Calculated properties

r²SCAN run on AsGa2GeP3Zn [P212121] finished: density = 4.47 g cm⁻³, decomposition energy (negative if stable) = 6 meV/atom, E_coh per atom = 3.39 eV per atom
r²SCAN+rVV10 run on amorphous Nb26Pb16Te58 oxide (remark: a learned potential made the glass) finished: density = 5.713 g cm⁻³, modulus of elasticity in tension = 47.792 GPa, average cation coordination number = 4.810, bond length averaged over all bonds = 2.095 angstrom, formation energy per atom = -1.679 eV per atom
r²SCAN run on rhombohedral LaAlO3 [R-3c], +0.8% uniaxial strain along [0001] finished: theoretical electronic band gap = 4.36 eV; vs experiment: unstrained LaAlO3 (perovskite, R-3c): band gap = 5.6 eV
r²SCAN with spin–orbit coupling run on SrZn(OH)4·H2O [P-1], electrons finished: Seebeck coefficient at 300 K and a carrier concentration of 1e+18 cm⁻³ = -395 uV/K, Seebeck coefficient at 300 K and a carrier concentration of 1e+19 cm⁻³ = -205 uV/K, Seebeck coefficient at 300 K and a carrier concentration of 1e+20 cm⁻³ = -64 uV/K
HSE06 run on CsI4RbSr [I4mm] finished: theoretical electronic band gap = 4.57 eV
r²SCAN run on Tb2Tl [Pmmn] finished: V/N = 28.2 Å^3/atom; vs experiment: Tb2Tl (P63/mmc): volume = 27.81 Å³/atom (diffraction)
r²SCAN run on Ge2Pu [I41/amd] finished: G = 30.8 GPa, modulus of elasticity in tension = 80.2 GPa, Poisson's ratio (μ) = 0.30, density = 9.86 g cm⁻³, bulk modulus under hydrostatic loading = 66.7 GPa, universal anisotropy = 0.57; vs experiment: density = 10.98 g/cm³ (ThSi2 type, Ge-rich, X-ray density)
HSE06 run on GaIrZr4 [I422] finished: theoretical electronic band gap = 0.00 eV